- FeEu2H6 (space group Fm-3m): r2SCAN+U and HSE06 electronic permittivity 4.85, ionic permittivity 6.54, refractive index 2.20, birefringence 0.000, reflectance below the gap 0.141, electronic polarisability 12.9 Å³ per formula unit
- Ta2MgO6 (space group Pmn21): HSE06 electronic permittivity 4.48, refractive index 2.12, birefringence 0.096, reflectance below the gap 0.128, electronic polarisability 13.6 Å³ per formula unit [measured: Ta2MgO6 (P42/mnm): refractive index 2.07 (in the basal plane, direct focusing in a polarizing microscope)]
- RhZnSr2O6 (space group P21/c): HSE06 electronic permittivity 7.43, refractive index 2.73, birefringence 0.033, reflectance below the gap 0.215, electronic polarisability 19.9 Å³ per formula unit
- NiBi12O20 (space group C2): HSE06 electronic permittivity 8.99, refractive index 3.00, birefringence 1.219, reflectance below the gap 0.250, electronic polarisability 91.6 Å³ per formula unit
- SrPtP2O8 (space group C2/m): HSE06 electronic permittivity 3.33, refractive index 1.82, birefringence 0.095, reflectance below the gap 0.085, electronic polarisability 15.9 Å³ per formula unit
- MgSiO3 (space group Pbcn): r2SCAN electronic permittivity 2.68, ionic permittivity 3.93, refractive index 1.64, birefringence 0.004, reflectance below the gap 0.058, electronic polarisability 4.61 Å³ per formula unit [measured: size of the birefringence 0.01 (protoenstatite, at 589 nm); MgSiO3 (Pbca): electronic permittivity 2.66 (along c, 60 K, polarised infrared reflectance); MgSiO3 (clinoenstatite, P21/c): refractive index 1.66 (at 589 nm)]
- RbLaSiC4N8 (space group I-4): r2SCAN electronic permittivity 3.07, ionic permittivity 7.00, refractive index 1.75, birefringence 0.202, reflectance below the gap 0.075, electronic polarisability 24.3 Å³ per formula unit
- BiPdLa (space group F-43m): HSE06 electronic permittivity 17.3, refractive index 4.16, birefringence 0.000, reflectance below the gap 0.375, electronic polarisability 16.5 Å³ per formula unit
- Hg3AsSe4I (space group P63mc): r2SCAN and r2SCAN+rVV10 electronic permittivity 8.32, ionic permittivity 8.01, refractive index 2.88, birefringence 0.543, reflectance below the gap 0.235, electronic polarisability 44.0 Å³ per formula unit
- NbNaKOF5 (space group P4/nmm): HSE06 electronic permittivity 1.99, refractive index 1.41, birefringence 0.055, reflectance below the gap 0.029, electronic polarisability 8.83 Å³ per formula unit
- CaYO2(O2) (space group Cm): HSE06 electronic permittivity 3.20, refractive index 1.79, birefringence 0.179, reflectance below the gap 0.080, electronic polarisability 8.44 Å³ per formula unit
- Sr7CaRh2O12 (space group R32): HSE06 electronic permittivity 4.35, refractive index 2.08, birefringence 0.035, reflectance below the gap 0.124, electronic polarisability 40.0 Å³ per formula unit
- fergusonite LuNbO4 (space group C2/c): HSE06 electronic permittivity 4.35, refractive index 2.09, birefringence 0.108, reflectance below the gap 0.124, electronic polarisability 8.96 Å³ per formula unit